We ran r²SCAN+rVV10 on Rb3NiO2 (P42/mnm) and found that its electron density of states mass is 3.3 m_e, its effective density of conduction states at 300 K is 1.5e+20 per cm³, its distance to the next conduction band of its spin is 0.00 eV, its distance to the conduction bottom of the other spin is 0.47 eV, its hole mass is 18 m_e and its hole density of states mass is 8.7 m_e. We ran DFT-r2SCAN on MoCo2B4 (Immm) and found that its elastic constant (C44) is 189 GPa, its elastic constant (C55) is 206 GPa and its elastic constant (C66) is 187 GPa. When ZnNiVO4 (C2221) is calculated with DFT-HSE06, the calculated least direct gap is 2.94 eV. We ran r²SCAN+rVV10 on PdRh3Te8 (C2/m) and found that its states at Fermi level with spin-orbit coupling is 0.42 per eV per atom. We ran DFT-r2SCAN on Ag2O (Cmcm) and found that its volume is 15.7 Å³/atom. In experiments on Ag2O (Pn-3m), the volume is 17.98 Å³/atom (diffraction). When SnSe2 (I4/mmm) is calculated with r²SCAN+rVV10, the lowest optical phonon at the zone centre (negative if imaginary) is -26.64 cm⁻¹. When Sn4SbSeS2 (P2/m) is calculated with r²SCAN+rVV10, the band centre from the Fermi level (filled shells, Sb 5p) is -2.86 eV, the electrons per atom (filled shells, Se 4p) is 4.5, the band centre from the Fermi level (filled shells, Se 4p) is -3.33 eV, the electrons per atom (filled shells, S 3p) is 4.5 and the band centre from the Fermi level (filled shells, S 3p) is -3.62 eV. When Ag2ScSn3Se6 (C2/m) is calculated with DFT-r2SCAN, the plasma frequency is 2.34 eV, the rms Fermi velocity is 4.88 ×10⁵ m/s, the resistivity times mean free path is 46.9 ×10⁻¹⁶ Ω m², the lowest plasma frequency is 2.12 eV, the highest plasma frequency is 2.60 eV and the resistivity times mean free path along best axis is 36.9 ×10⁻¹⁶ Ω m². We ran DFT-r2SCAN on Sc2MgZn2 (P4/mbm) and found that its electrons per atom (filled shells, Sc 3d) is 2.2, its band centre from the Fermi level (filled shells, Sc 3d) is -1.32 eV, its electrons per atom (filled shells, Zn 3d) is 9.9 and its band centre from the Fermi level (filled shells, Zn 3d) is -7.35 eV. We ran DFT-r2SCAN on NiAu2AgIn2 (R3m) and found that its density is 10.69 g/cm³, its mean distance to the nearest neighbour is 2.705 Å, its lattice constant a is 4.144 Å, its lattice constant c is 24.76 Å and its mean distance from the Ni site to its 7 nearest neighbours is 2.736 Å. We ran r²SCAN+U on the (101) surface of rutile MnF2 (F termination above Mn) and found that its filled surface states above valence top is 0.11 eV and its tensile surface stress averaged over directions is 0.6 N/m. When GdAlO3 perovskite (Pnma) is calculated with revPBE, the volume is 10.9 Å³/atom. Measurements on GdAlO3 (Pnma) find a volume of 10.38 Å³/atom (295 K, diffraction). We ran r²SCAN+U on MgVO3 (P-1) and found that its shear modulus is 90 GPa. When Ti3AuC (Cmcm) is calculated with DFT-r2SCAN, the field gradient Vzz (C) is 0.30 ×10²¹ V/m². When FeNbF6 (Fm-3m) (at 4.5 GPa) is calculated with PET-OMat-S (machine-learned potential), the volume is 16.1 Å³/atom. In experiments on FeNbF6 (R-3) at ambient pressure, the volume is 14.85 Å³/atom (diffraction). We ran r²SCAN+rVV10 on CsHIBr (Pm) and found that its mean Bader basin volume (Cs) is 39.7 Å³, its mean Bader basin volume (H) is 4.6 Å³, its mean Bader basin volume (I) is 55.9 Å³ and its mean Bader basin volume (Br) is 42.4 Å³.